DFT results

Compound  Space group  Case  measured  Theory  Volume [Å³ per atom]
YB6  Pm-3m  +1.5% biaxial strain in the (001) plane  -  GGA-PBEsol  9.9
Ba<sub>2</sub>MnCd<sub>2</sub>As<sub>2</sub>O<sub>2</sub>  I4/mmm, no. 139  -  -  r²SCAN  21.0
ThPoO  P4/nmm, no. 129  -  -  r²SCAN  26.1
BaPdAg<sub>3</sub>  I4mm, no. 107  -  -  r²SCAN  23.3
half-Heusler HfPtGe  -  uniaxial strain ∥ [001]: +2.4%  -  GGA-PBEsol  19.2
KIF<sub>4</sub>  Pm-3m, no. 221  -  -  GGA-PBE  27.1
BN  F-43m  at 4 GPa  BN (F-43m) at ambient pressure: volume = 5.91 Å³/atom (diffraction)  r²SCAN  5.8
Zr3PdPt2Sn3  P3m1  -  -  r2SCAN+rVV10  21.4